Calculated properties

r2SCAN predicts that LiZn(CO3)(OH) in Pmn21 has an isochoric heat capacity (50 K) of 21.6 J/(mol K), an isochoric heat capacity (100 K) of 52.0 J/(mol K), an isochoric heat capacity (200 K) of 92.8 J/(mol K), an isochoric heat capacity (298 K) of 119.2 J/(mol K), an isochoric heat capacity (600 K) of 160.0 J/(mol K) and an isochoric heat capacity (1000 K) of 179.2 J/(mol K).
r2SCAN predicts that lanthanum silver oxysulfide (LaAgOS) in P4bm has an isochoric heat capacity (50 K) of 32.0 J/(mol K), an isochoric heat capacity (100 K) of 58.4 J/(mol K), an isochoric heat capacity (200 K) of 82.0 J/(mol K), an isochoric heat capacity (298 K) of 90.4 J/(mol K), an isochoric heat capacity (600 K) of 97.2 J/(mol K) and an isochoric heat capacity (1000 K) of 98.8 J/(mol K).
r2SCAN+rVV10 gives SrCu in P63/mmc an isochoric heat capacity (50 K) of 24.2 J/(mol K), an isochoric heat capacity (100 K) of 40.2 J/(mol K), an isochoric heat capacity (200 K) of 47.2 J/(mol K), an isochoric heat capacity (298 K) of 48.6 J/(mol K), an isochoric heat capacity (600 K) of 49.6 J/(mol K) and an isochoric heat capacity (1000 K) of 49.8 J/(mol K).
r2SCAN predicts that Nb4SiSe8 in R3m has an isochoric heat capacity (50 K) of 83 J/(mol K), an isochoric heat capacity (100 K) of 191 J/(mol K), an isochoric heat capacity (200 K) of 276 J/(mol K), an isochoric heat capacity (298 K) of 300 J/(mol K), an isochoric heat capacity (600 K) of 318 J/(mol K) and an isochoric heat capacity (1000 K) of 322 J/(mol K).
r2SCAN+rVV10 predicts that ZnH2Cl2 in P42/mmc (remark: At 298 K the displacement of H is too large for harmonic theory to hold) has an isochoric heat capacity (50 K) of 30.5 J/(mol K), an isochoric heat capacity (100 K) of 65.5 J/(mol K), an isochoric heat capacity (200 K) of 97.5 J/(mol K), an isochoric heat capacity (298 K) of 107.5 J/(mol K), an isochoric heat capacity (600 K) of 114.0 J/(mol K) and an isochoric heat capacity (1000 K) of 116.0 J/(mol K).
r2SCAN gives CaMg5Se6 in C2/m an isochoric heat capacity (50 K) of 84 J/(mol K), an isochoric heat capacity (100 K) of 194 J/(mol K), an isochoric heat capacity (200 K) of 265 J/(mol K), an isochoric heat capacity (298 K) of 283 J/(mol K), an isochoric heat capacity (600 K) of 295 J/(mol K) and an isochoric heat capacity (1000 K) of 298 J/(mol K).
r2SCAN predicts that AgAlGeS4 in I-4 has an isochoric heat capacity (50 K) of 44.8 J/(mol K), an isochoric heat capacity (100 K) of 86.8 J/(mol K), an isochoric heat capacity (200 K) of 134.4 J/(mol K), an isochoric heat capacity (298 K) of 153.3 J/(mol K), an isochoric heat capacity (600 K) of 168.7 J/(mol K) and an isochoric heat capacity (1000 K) of 172.2 J/(mol K).
r2SCAN predicts that AuScO2 in R-3m has an isochoric heat capacity (50 K) of 20.8 J/(mol K), an isochoric heat capacity (100 K) of 38.0 J/(mol K), an isochoric heat capacity (200 K) of 65.2 J/(mol K), an isochoric heat capacity (298 K) of 80.0 J/(mol K), an isochoric heat capacity (600 K) of 94.0 J/(mol K) and an isochoric heat capacity (1000 K) of 97.6 J/(mol K).
r2SCAN gives La2Co2AlC in Immm an isochoric heat capacity (50 K) of 45.6 J/(mol K), an isochoric heat capacity (100 K) of 86.4 J/(mol K), an isochoric heat capacity (200 K) of 119.4 J/(mol K), an isochoric heat capacity (298 K) of 132.0 J/(mol K), an isochoric heat capacity (600 K) of 144.0 J/(mol K) and an isochoric heat capacity (1000 K) of 147.6 J/(mol K).
r2SCAN predicts that yttrium oxytelluride (Y2O2Te) in Fddd has an isochoric heat capacity (50 K) of 28.5 J/(mol K), an isochoric heat capacity (100 K) of 60.0 J/(mol K), an isochoric heat capacity (200 K) of 94.5 J/(mol K), an isochoric heat capacity (298 K) of 108.5 J/(mol K), an isochoric heat capacity (600 K) of 120.0 J/(mol K) and an isochoric heat capacity (1000 K) of 123.0 J/(mol K).
r2SCAN gives BaSrGa4O8 in Imm2 an isochoric heat capacity (50 K) of 62 J/(mol K), an isochoric heat capacity (100 K) of 134 J/(mol K), an isochoric heat capacity (200 K) of 223 J/(mol K), an isochoric heat capacity (298 K) of 270 J/(mol K), an isochoric heat capacity (600 K) of 323 J/(mol K) and an isochoric heat capacity (1000 K) of 339 J/(mol K).
r2SCAN gives HoCoC2 in Amm2 an isochoric heat capacity (50 K) of 14.4 J/(mol K), an isochoric heat capacity (100 K) of 34.4 J/(mol K), an isochoric heat capacity (200 K) of 59.6 J/(mol K), an isochoric heat capacity (298 K) of 73.2 J/(mol K), an isochoric heat capacity (600 K) of 89.6 J/(mol K) and an isochoric heat capacity (1000 K) of 95.6 J/(mol K).
r2SCAN+U predicts that manganese selenate (MnSeO4) in Cmcm has an isochoric heat capacity (50 K) of 21.0 J/(mol K), an isochoric heat capacity (100 K) of 52.8 J/(mol K), an isochoric heat capacity (200 K) of 90.6 J/(mol K), an isochoric heat capacity (298 K) of 111.0 J/(mol K), an isochoric heat capacity (600 K) of 136.2 J/(mol K) and an isochoric heat capacity (1000 K) of 144.0 J/(mol K).
r2SCAN gives Nd2MgIrO6 in P21/c an isochoric heat capacity (50 K) of 33 J/(mol K), an isochoric heat capacity (100 K) of 82 J/(mol K), an isochoric heat capacity (200 K) of 158 J/(mol K), an isochoric heat capacity (298 K) of 196 J/(mol K), an isochoric heat capacity (600 K) of 234 J/(mol K) and an isochoric heat capacity (1000 K) of 243 J/(mol K).
r2SCAN predicts that SrAlSi in P-6m2 has an isochoric heat capacity (50 K) of 21.0 J/(mol K), an isochoric heat capacity (100 K) of 43.2 J/(mol K), an isochoric heat capacity (200 K) of 61.5 J/(mol K), an isochoric heat capacity (298 K) of 68.1 J/(mol K), an isochoric heat capacity (600 K) of 72.9 J/(mol K) and an isochoric heat capacity (1000 K) of 74.1 J/(mol K).
r2SCAN+U predicts that BaMnAlF7 in C2/c has an isochoric heat capacity (50 K) of 45 J/(mol K), an isochoric heat capacity (100 K) of 102 J/(mol K), an isochoric heat capacity (200 K) of 175 J/(mol K), an isochoric heat capacity (298 K) of 207 J/(mol K), an isochoric heat capacity (600 K) of 237 J/(mol K) and an isochoric heat capacity (1000 K) of 245 J/(mol K).
r2SCAN+rVV10 predicts that Ba2ScInS5 in Cmc21 has an isochoric heat capacity (50 K) of 65.7 J/(mol K), an isochoric heat capacity (100 K) of 135.0 J/(mol K), an isochoric heat capacity (200 K) of 191.7 J/(mol K), an isochoric heat capacity (298 K) of 208.8 J/(mol K), an isochoric heat capacity (600 K) of 220.5 J/(mol K) and an isochoric heat capacity (1000 K) of 223.2 J/(mol K).
r2SCAN+rVV10 gives Ba4As2S in I-42d an isochoric heat capacity (50 K) of 93.8 J/(mol K), an isochoric heat capacity (100 K) of 144.2 J/(mol K), an isochoric heat capacity (200 K) of 165.9 J/(mol K), an isochoric heat capacity (298 K) of 170.8 J/(mol K), an isochoric heat capacity (600 K) of 173.6 J/(mol K) and an isochoric heat capacity (1000 K) of 174.3 J/(mol K).
r2SCAN+rVV10 gives chromium sulfide bromide (CrSBr) in Pmmn an isochoric heat capacity (50 K) of 16.8 J/(mol K), an isochoric heat capacity (100 K) of 38.4 J/(mol K), an isochoric heat capacity (200 K) of 60.3 J/(mol K), an isochoric heat capacity (298 K) of 67.5 J/(mol K), an isochoric heat capacity (600 K) of 72.9 J/(mol K) and an isochoric heat capacity (1000 K) of 74.1 J/(mol K).
r2SCAN+U predicts that iron orthosilicate (Fe2SiO4) in R-3 has an isochoric heat capacity (50 K) of 11.9 J/(mol K), an isochoric heat capacity (100 K) of 45.5 J/(mol K), an isochoric heat capacity (200 K) of 97.3 J/(mol K), an isochoric heat capacity (298 K) of 125.3 J/(mol K), an isochoric heat capacity (600 K) of 158.2 J/(mol K) and an isochoric heat capacity (1000 K) of 168.0 J/(mol K). Experiment gives Fe2SiO4 (Pnma) a heat capacity of 131.8 J/(mol K) (298.15 K, evaluated compilation).
r2SCAN predicts that Ba3ZnTiWO9 in P63mc has an isochoric heat capacity (50 K) of 74 J/(mol K), an isochoric heat capacity (100 K) of 158 J/(mol K), an isochoric heat capacity (200 K) of 253 J/(mol K), an isochoric heat capacity (298 K) of 303 J/(mol K), an isochoric heat capacity (600 K) of 351 J/(mol K) and an isochoric heat capacity (1000 K) of 366 J/(mol K).
r2SCAN predicts that ZrNbP in Pnma has an isochoric heat capacity (50 K) of 9.6 J/(mol K), an isochoric heat capacity (100 K) of 34.5 J/(mol K), an isochoric heat capacity (200 K) of 59.1 J/(mol K), an isochoric heat capacity (298 K) of 66.9 J/(mol K), an isochoric heat capacity (600 K) of 72.6 J/(mol K) and an isochoric heat capacity (1000 K) of 74.1 J/(mol K).
r2SCAN+U predicts that MnSn2O6 in P42/mnm has an isochoric heat capacity (50 K) of 15.3 J/(mol K), an isochoric heat capacity (100 K) of 55.8 J/(mol K), an isochoric heat capacity (200 K) of 123.3 J/(mol K), an isochoric heat capacity (298 K) of 162.9 J/(mol K), an isochoric heat capacity (600 K) of 205.2 J/(mol K) and an isochoric heat capacity (1000 K) of 216.9 J/(mol K).
r2SCAN gives Zr5Sn3B in P63/mcm an isochoric heat capacity (50 K) of 60.3 J/(mol K), an isochoric heat capacity (100 K) of 137.7 J/(mol K), an isochoric heat capacity (200 K) of 189.9 J/(mol K), an isochoric heat capacity (298 K) of 206.1 J/(mol K), an isochoric heat capacity (600 K) of 219.6 J/(mol K) and an isochoric heat capacity (1000 K) of 222.3 J/(mol K).
r2SCAN+rVV10 gives CsSb2S4 in P-1 an isochoric heat capacity (50 K) of 68.6 J/(mol K), an isochoric heat capacity (100 K) of 114.1 J/(mol K), an isochoric heat capacity (200 K) of 151.2 J/(mol K), an isochoric heat capacity (298 K) of 163.1 J/(mol K), an isochoric heat capacity (600 K) of 171.5 J/(mol K) and an isochoric heat capacity (1000 K) of 173.6 J/(mol K).
r2SCAN+rVV10 predicts that Cu2ZnSnTe2Se2 in C2 has an isochoric heat capacity (50 K) of 80.0 J/(mol K), an isochoric heat capacity (100 K) of 144.8 J/(mol K), an isochoric heat capacity (200 K) of 182.4 J/(mol K), an isochoric heat capacity (298 K) of 192.0 J/(mol K), an isochoric heat capacity (600 K) of 197.6 J/(mol K) and an isochoric heat capacity (1000 K) of 199.2 J/(mol K).
r2SCAN gives YAl3N4 in Cm an isochoric heat capacity (50 K) of 10.4 J/(mol K), an isochoric heat capacity (100 K) of 37.6 J/(mol K), an isochoric heat capacity (200 K) of 95.2 J/(mol K), an isochoric heat capacity (298 K) of 134.4 J/(mol K), an isochoric heat capacity (600 K) of 178.4 J/(mol K) and an isochoric heat capacity (1000 K) of 191.2 J/(mol K).
r2SCAN predicts that monoclinic neodymium phosphate (NdPO4) has an isochoric heat capacity (50 K) of 16.2 J/(mol K), an isochoric heat capacity (100 K) of 44.4 J/(mol K), an isochoric heat capacity (200 K) of 79.2 J/(mol K), an isochoric heat capacity (298 K) of 100.2 J/(mol K), an isochoric heat capacity (600 K) of 130.2 J/(mol K) and an isochoric heat capacity (1000 K) of 141.6 J/(mol K). As measured, it has a heat capacity of 104.39 J/(mol K) (298 K).
r2SCAN+U gives Mg14ZnCoO16 in P4/mmm an isochoric heat capacity (50 K) of 22 J/(mol K), an isochoric heat capacity (100 K) of 147 J/(mol K), an isochoric heat capacity (200 K) of 442 J/(mol K), an isochoric heat capacity (298 K) of 595 J/(mol K), an isochoric heat capacity (600 K) of 739 J/(mol K) and an isochoric heat capacity (1000 K) of 778 J/(mol K).
r2SCAN+rVV10 gives 6H-cadmium iodide (CdI2) in P3m1 an isochoric heat capacity (50 K) of 48.6 J/(mol K), an isochoric heat capacity (100 K) of 66.3 J/(mol K), an isochoric heat capacity (200 K) of 72.6 J/(mol K), an isochoric heat capacity (298 K) of 73.8 J/(mol K), an isochoric heat capacity (600 K) of 74.7 J/(mol K) and an isochoric heat capacity (1000 K) of 74.7 J/(mol K). In the lab, CdI2 (phase not stated) shows a heat capacity of 79.95 J/(mol K) (298.15 K).
r2SCAN+rVV10 predicts that C4H14Cl4HgN2 in P21/c has an isochoric heat capacity (50 K) of 92 J/(mol K), an isochoric heat capacity (100 K) of 162 J/(mol K), an isochoric heat capacity (200 K) of 220 J/(mol K), an isochoric heat capacity (298 K) of 260 J/(mol K), an isochoric heat capacity (600 K) of 378 J/(mol K) and an isochoric heat capacity (1000 K) of 470 J/(mol K).
r2SCAN gives c-zirconium(IV) nitride (Zr3N4) an isochoric heat capacity (50 K) of 14.0 J/(mol K), an isochoric heat capacity (100 K) of 46.9 J/(mol K), an isochoric heat capacity (200 K) of 101.5 J/(mol K), an isochoric heat capacity (298 K) of 131.6 J/(mol K), an isochoric heat capacity (600 K) of 161.7 J/(mol K) and an isochoric heat capacity (1000 K) of 169.4 J/(mol K).